Computed values

crystal & space group & system & functional & remark & result & observed \\
\hline
hexagonal Ga$_{2}$Ni$_{4}$HfSc & #187 & - & DFT (r2SCAN) & - & ⟨q$_{Bader}$⟩(Sc) 1.60 e; ⟨q$_{Bader}$⟩(Hf) 1.69 e; ⟨q$_{Bader}$⟩(Ni) -0.82 e; ⟨q$_{Bader}$⟩(Ga) -0.01 e & - \\
orthorhombic HfAlCuS$_{4}$ & #74 & at a temperature of 600 K & DFT (r2SCAN) & - & cubic force at classical thermal amplitudes (% of harmonic) 26; four-phonon scattering as a percentage of all scattering of heat-carrying phonons 16; coherence contribution to lattice thermal conductivity in percent 17 & - \\
Ga-III & I4/mmm & no spin & DFT (r2SCAN) & - & enthalpy of formation 0.1 eV/atom & - \\
film of hexagonal Hf(10$\bar{1}$0) on enargite Cu$_{3}$AsS$_{4}$(110) & - & - & r2SCAN+rVV10 with HSE06 band edges & this method failed a lab check: a barrier's change between two metals on one substrate & Φ$_{Bn}$ 0.254 eV; Φ$_{Bp}$ 0.716 eV & - \\
Sc2ZrGa & P4/mmm & - & DFT (r2SCAN) & - & enthalpy of formation -0.3 eV/atom & - \\
monoclinic Sn$_{3}$Ba$_{2}$O$_{8}$ & #12 & - & hybrid DFT (HSE06) & - & theoretical minimum vertical gap between the valence and conduction bands 4.44 eV; theoretical band-gap energy (incl. SOC) 3.91 eV; mass density 6.01 g/cm^3; decomposition energy (negative if stable) 15 meV atom⁻¹ & - \\
orthorhombic In$_{5}$Mg$_{6}$Sr$_{3}$ & #71 & - & DFT (r2SCAN) & - & ħω_p,a 3.8 eV; plasma frequency along the b axis 3.9 eV; plasma energy along the c axis 2.3 eV & - \\
orthorhombic Ru$_{5}$V$_{3}$ & #55 & - & DFT (r2SCAN) & - & enthalpy of formation -0.3 eV/atom & - \\
tetragonal Ga$_{2}$MoTi$_{2}$ & #127 & - & DFT (r2SCAN) & - & first-neighbor distance r(Ga–Ga) 2.44 Å; minimum Ti–Ga interatomic distance 2.53 Å; minimum Mo–Ga interatomic distance 2.67 Å & - \\
hexagonal Pt$_{2}$Pd$_{3}$Sr & #191 & - & DFT (r2SCAN) & - & DOS(E$_{F}$) 0.81 per eV per atom & - \\
orthorhombic BiInSr & #62 & - & r2SCAN+rVV10 & - & V/N 35 Å^3/atom & - \\
orthorhombic GaCu$_{2}$SmSr$_{2}$O$_{7}$ & #46 & - & DFT (r2SCAN) & - & single-crystal elastic constant C44 67.5 GPa; single-crystal elastic constant C55 51.7 GPa; single-crystal elastic constant C66 56.1 GPa & - \\
Tl2TeI6 & P21/c & on the r2SCAN+rVV10 structure & HISS & - & theoretical minimum vertical gap between the valence and conduction bands 2.34 eV & optical gap 1.47 eV (optical) \\
cubic PtRhV$_{6}$ & #200 & - & DFT (r2SCAN) & - & V/N 14 Å^3/atom & - \\
bixbyite In$_{2}$O$_{3}$ & - & defect pair of an O monovacancy and a N atom occupying an O lattice site (V$_{\mathrm{O}}$–N$_{\mathrm{O}}$) & hybrid DFT (HSE06) & - & metastable (+3/+2) thermodynamic transition level above the valence band edge 0.96 eV; metastable (+3/+2) thermodynamic transition level below the conduction band edge 1.65 eV; metastable (+2/+1) thermodynamic transition level above the valence band edge 0.93 eV; metastable (+2/+1) thermodynamic transition level below the conduction band edge 1.67 eV & - \\
InSbSe4 & P2/m & holes & r2SCAN + spin-orbit coupling & The undoped crystal's own electrons and holes change the coefficient by 10 μV/K or more up to 10²⁰ per cm³ at 300 K, up to 10²¹ at 600 K and up to 10²¹ at 900 K, and the second set's often at heavier doping and lower temperature too. Those values, of which some even have their sign reversed, hang on the overlap, and on giving electrons and holes the same relaxation time. r2SCAN can close a real gap. HSE06 gives these bands a gap of 0.11 eV & S (900 K, doping 1e+18 cm⁻³) -6 μV/K; S (900 K, doping 1e+19 cm⁻³) -5 μV/K; S (900 K, doping 1e+20 cm⁻³) 7 μV/K; S (900 K, doping 1e+21 cm⁻³) 78 μV/K & - \\